Computed values

* Rh3NaB in P6/mmm: mBEEF formation energy -0.11 eV per atom
* TcFe2Cl8 in C2/m: r2SCAN+U+rVV10 shifted to the HSE06 gap refractive index at 43° from [001] at a wavelength of 589 nm 1.53, RI at 589 nm (along b) 2.07, 589 nm refractive index along an indicatrix axis inclined at 42° to a 2.35
* Na7O2Br3 in I4/mmm: r2SCAN valence-band hole effective mass within the ab plane 4.3 m0
* SrP6N12H4 in Fmm2: r2SCAN average QTAIM atomic volume of Sr 17.7 Å^3, average QTAIM atomic volume of P 3.4 Å^3, average QTAIM atomic volume of N 16.4 Å^3, average QTAIM atomic volume of H 3.1 Å^3
* MnHgBr5 in P-1: r2SCAN+U+rVV10 magnetic moment per atom 0.57 μB/atom
* C2H6KO10P2V2 in P-1: HSE06 calculated energy gap 3.51 eV
* BiSc2AlTe5 in P3m1: r2SCAN+rVV10 formation energy -0.94 eV per atom
* Pd2Co7 in P-62m: PET-OMat-S (machine-learned potential) polycrystalline shear modulus in the Voigt-Reuss-Hill approximation 44.10 GPa, Young's modulus (Voigt–Reuss–Hill average) 121.6 GPa, second-order elastic constant C11 246.9 GPa, second-order elastic constant C12 165.8 GPa, second-order elastic constant C13 91.00 GPa, second-order elastic constant C33 316.6 GPa
* amorphous Ta0.56Mg0.26Hf0.11Zr0.07O2.02: r2SCAN (remark: a learned potential made the glass) static relative permittivity ε_r 17.056
* SrOHCl in P6_3mc: r2SCAN elastic constant C11 71.6 GPa, elastic constant C12 32.9 GPa, elastic constant C13 23.0 GPa, elastic constant C33 61.3 GPa, elastic constant C44 14.1 GPa
* 8H-ZnS: r2SCAN (remark: without LO-TO splitting) highest optical phonon frequency at Γ 342 cm⁻¹; vs experimental value: ZnS (F-43m): highest zone-centre phonon = 278 cm⁻¹ (at 16 K, by Raman scattering)
* Cs2Pb(NO3)2Cl2 in I41/amd: r2SCAN elastic constant C11 50.8 GPa, elastic constant C12 14.3 GPa, elastic constant C13 12.9 GPa, elastic constant C33 33.5 GPa, elastic constant C44 6.7 GPa, elastic constant C66 8.0 GPa
* Ru5Zr2MgB2 in P4/mbm, 99Ru Mössbauer spectrum: r2SCAN site-averaged isomer shift δ_IS (rel. to Ru metal) -0.21 mm/s
* SrB2S4 in Cccm, at 300 K: r2SCAN frequency below which phonons contribute 50% of κ_L in 100 nm grains 154 cm⁻¹, frequency below which phonons contribute 90% of κ_L in 100 nm grains 289 cm⁻¹
* C6H5O4N3 in P-1, fluorine on the oxygen site: the study of a defect in HSE06 (with r2SCAN+rVV10's lattice and size correction) HSE06 acceptor ionisation energy of the defect, measured from the top of the valence band 2.97 eV, HSE06-calculated depth ΔE of the deepest defect level from the closer of E_c and E_v 0.91 eV, HSE06 dopant donor ionization energy E_C − E_D 2.48 eV
* amorphous In–Ga–Zn–O (14.3 at.% In, 14.3 at.% Ga, 14.3 at.% Zn and 57.1 at.% O), nitrogen interstitial defect, ⟨…⟩ over sites: HSE06 (remark: this method missed its lab check; a learned potential made the glass) vertical defect level above E_v, charge state 0 to +1 0.44 eV, E_c − E_vert(0→+1) 2.26 eV, vertical defect level above E_v, charge state -1 to 0 0.74 eV, E_c − E_vert(-1→0) 1.93 eV, vertical defect level above E_v, charge state -2 to -1 0.76 eV, E_c − E_vert(-2→-1) 1.91 eV